{"formula": "GaMgRu", "case": "(100) surface slab, film thickness ~10 Å, plane indexed on the ordered lattice, In replacing the outermost Ga atoms", "xc": "HISS", "density of states within about 0.2 eV of the Fermi energy [states/eV per atom]": 0.379}
{"formula": "Ti2ZnPb", "sg": "P4/mmm", "xc": "r2SCAN", "density of states within about 0.2 eV of the Fermi energy [states/eV per atom]": 0.696, "Fermi-surface average of vF [10⁵ m/s]": 3.933}
{"formula": "NOY₂", "sg": "R3̄m", "xc": "MS2", "density of states within about 0.2 eV of the Fermi energy [states/eV per atom]": 0.244, "Fermi-surface average of vF [10⁵ m/s]": 8.082}
{"formula": "Au2CrO2", "sg": "P-3m1", "case": "+1% biaxial strain in the (0001) plane, other dimensions held", "xc": "PBEsol", "remark": "doubtful", "density of states within about 0.2 eV of the Fermi energy [states/eV per atom]": 0.484}
{"formula": "As₂LaNi₂", "sg": "I4/mmm", "case": "biaxially strained by -1.5% in the (001) plane", "xc": "r2SCAN", "density of states within about 0.2 eV of the Fermi energy [states/eV per atom]": 0.553, "strain energy [meV atom⁻¹]": 1.976, "mean in-plane normal stress in the tension-positive convention [GPa]": -1.492}
{"formula": "MoTiV₄", "sg": "F4̄3m", "xc": "HSE06", "density of states within about 0.2 eV of the Fermi energy [states/eV per atom]": 1.365, "C11 [GPa]": -53.85, "C12 [GPa]": 338.3, "C44 [GPa]": 10.92}
{"formula": "Au₃GeSr₂", "sg": "R3̄m", "xc": "r2SCAN-L", "density of states within about 0.2 eV of the Fermi energy [states/eV per atom]": 0.417}
{"formula": "LiNi₇", "sg": "Fm3̄m", "xc": "PBEsol", "density of states within about 0.2 eV of the Fermi energy [states/eV per atom]": 1.099, "spin polarization near EF [%]": -63.19, "isotropic shear modulus μ (Hill approximation) [GPa]": 95.56, "E_VRH [GPa]": 246.2, "C11 [GPa]": 266.4, "C12 [GPa]": 157.9}
{"formula": "La₂SbSe", "case": "(112̄0) surface slab, thickness ≈ 9 Å, indexed as {110} in the underlying cubic cell", "xc": "r2SCAN", "density of states within about 0.2 eV of the Fermi energy [states/eV per atom]": 0.477}
{"formula": "CoNi₅", "sg": "P4/mmm", "case": "under biaxial strain of +1.5% in the (001) plane, other dimensions fixed", "xc": "HSE03", "density of states within about 0.2 eV of the Fermi energy [states/eV per atom]": 0.495, "spin polarization near EF [%]": -59.97, "maximum site-projected spin moment [μB]": 2.160}
{"formula": "FeRhNi4", "sg": "Amm2", "case": "+2% biaxial strain in the (001) plane, other dimensions held", "xc": "r2SCAN", "density of states within about 0.2 eV of the Fermi energy [states/eV per atom]": 0.786, "spin polarization near EF [%]": -68.79, "maximum site-projected spin moment [μB]": 3.154}
{"formula": "tetrataenite (FeNi)", "measured": "Fe0.5Ni0.5 (alloy, Fm-3m): ordered moment 2.54 μB (single crystal, for Fe, 300 K, disordered, neutron scattering)", "xc": "SCAN+rVV10", "density of states within about 0.2 eV of the Fermi energy [states/eV per atom]": 0.574, "Fermi-surface average of vF [10⁵ m/s]": 5.513, "spin polarization near EF [%]": -54.01, "maximum site-projected spin moment [μB]": 2.862}
{"formula": "AgAu₂In₂Sn", "sg": "R3m", "case": "biaxially strained by -1.2% in the (0001) plane", "xc": "r2SCAN", "density of states within about 0.2 eV of the Fermi energy [states/eV per atom]": 0.329, "mean in-plane normal stress in the tension-positive convention [GPa]": -1.019}
{"formula": "MnPt7", "sg": "Fm-3m", "xc": "WC", "remark": "not the ground state", "density of states within about 0.2 eV of the Fermi energy [states/eV per atom]": 1.252, "spin polarization near EF [%]": 5.38, "maximum site-projected spin moment [μB]": 4.128}
{"formula": "TiPd4", "sg": "I4/m", "xc": "r2SCAN-L", "density of states within about 0.2 eV of the Fermi energy [states/eV per atom]": 0.980}
{"formula": "RuTa₅", "sg": "C2/m", "case": "biaxially strained by -0.5% in the (001) plane", "xc": "r2SCAN", "density of states within about 0.2 eV of the Fermi energy [states/eV per atom]": 0.679, "strain energy [meV atom⁻¹]": 1.097, "mean in-plane normal stress in the tension-positive convention [GPa]": -1.871}
{"formula": "IrO₄W(010)", "sg": "Cmmm", "case": "13.4 Å thin film", "xc": "LDA", "density of states within about 0.2 eV of the Fermi energy [states/eV per atom]": 0.339}
{"formula": "LaN₄Sc₃", "sg": "P4/mmm", "case": "lattice fixed to that of YSc₃N₄", "xc": "LDA", "density of states within about 0.2 eV of the Fermi energy [states/eV per atom]": 0.161}
{"formula": "Ba₄PdPt", "sg": "C2/m", "xc": "optB88-vdW", "density of states within about 0.2 eV of the Fermi energy [states/eV per atom]": 0.465}
{"formula": "LuMo₂Si₂", "sg": "I4/mmm", "xc": "HSEsol", "density of states within about 0.2 eV of the Fermi energy [states/eV per atom]": 0.562}
{"formula": "CuIrPdTi", "sg": "F4̄3m", "xc": "vdW-DF2", "density of states within about 0.2 eV of the Fermi energy [states/eV per atom]": 0.400, "Fermi-surface average of vF [10⁵ m/s]": 3.525}
{"formula": "ThSi2-type erbium disilicide", "xc": "r2SCAN", "remark": "doubtful: it relaxed to a cell whose proportions differ from the given one's by over 8%", "density of states within about 0.2 eV of the Fermi energy [states/eV per atom]": 1.681, "spin polarization near EF [%]": -79.49, "maximum site-projected spin moment [μB]": 2.502}
{"formula": "LaTiNi2", "sg": "Amm2", "xc": "optB86b-vdW", "remark": "doubtful: the average over energy may be far from the value at the Fermi level itself, and can even change the other way", "density of states within about 0.2 eV of the Fermi energy [states/eV per atom]": 1.081}
{"formula": "CoGa₅Lu", "sg": "P4/mmm", "xc": "PBEsol", "density of states within about 0.2 eV of the Fermi energy [states/eV per atom]": 0.285}
{"formula": "D019 Fe₃Ga", "case": "under biaxial strain of +3% in the (0001) plane, other dimensions fixed", "measured": "unstrained Fe3Ga (Fm-3m): ordered moment 1.7 μB (for Fe)", "xc": "GAM", "density of states within about 0.2 eV of the Fermi energy [states/eV per atom]": 1.022, "spin polarization near EF [%]": -68.72, "maximum site-projected spin moment [μB]": 2.793, "strain energy [meV atom⁻¹]": 16.95, "mean in-plane normal stress in the tension-positive convention [GPa]": 7.519}
{"formula": "VTe2", "sg": "P-3m1", "case": "+3.6% shear strain between [1-100] and [0001]", "xc": "HSE06+D3(BJ)", "density of states within about 0.2 eV of the Fermi energy [states/eV per atom]": 0.387, "spin polarization near EF [%]": 44.83, "maximum site-projected spin moment [μB]": 1.827, "strain energy [meV atom⁻¹]": 2.310, "shear stress τ [GPa]": 0.827}
{"formula": "Ge₃Mg₄Sr", "sg": "P4/mmm", "xc": "PBEsol", "density of states within about 0.2 eV of the Fermi energy [states/eV per atom]": 0.197, "isotropic shear modulus μ (Hill approximation) [GPa]": 37.10, "E_VRH [GPa]": 89.56, "C11 [GPa]": 101.8, "C12 [GPa]": 20.96, "C13 [GPa]": 28.52}
{"formula": "Se₂TaTe₂W", "sg": "P3m1", "xc": "PBEsol+SOC", "density of states within about 0.2 eV of the Fermi energy [states/eV per atom]": 0.460}
{"formula": "AgMo₅NbPt", "sg": "Pmm2", "xc": "HSE06", "density of states within about 0.2 eV of the Fermi energy [states/eV per atom]": 0.750}
{"formula": "AgCd₂Y₃", "sg": "P4/mmm", "xc": "r2SCAN", "density of states within about 0.2 eV of the Fermi energy [states/eV per atom]": 0.737, "intraband plasma frequency ωp (isotropic average) [eV]": 4.014, "basal-plane Drude plasma energy ħω_p [eV]": 4.156, "Drude ħω_p (c-axis component) [eV]": 3.715, "⟨ρλ⟩ (orientational average) [10⁻¹⁶ Ω m²]": 14.58, "in-plane ρ0 × λ (⊥ c) [10⁻¹⁶ Ω m²]": 13.64}
{"formula": "LaPd₂Sn", "sg": "R3̄m", "xc": "r2SCAN", "density of states within about 0.2 eV of the Fermi energy [states/eV per atom]": 0.664, "Fermi-surface average of vF [10⁵ m/s]": 5.047, "intraband plasma frequency ωp (isotropic average) [eV]": 5.185, "basal-plane Drude plasma energy ħω_p [eV]": 5.769, "Drude ħω_p (c-axis component) [eV]": 3.754, "⟨ρλ⟩ (orientational average) [10⁻¹⁶ Ω m²]": 11.75}
{"formula": "Ti2Ta2Nb2C3", "sg": "C2/m", "case": "+1.5% biaxial strain in the (001) plane, other dimensions held", "xc": "r2SCAN", "density of states within about 0.2 eV of the Fermi energy [states/eV per atom]": 0.487, "strain energy [meV atom⁻¹]": 9.724, "mean in-plane normal stress in the tension-positive convention [GPa]": 7.442}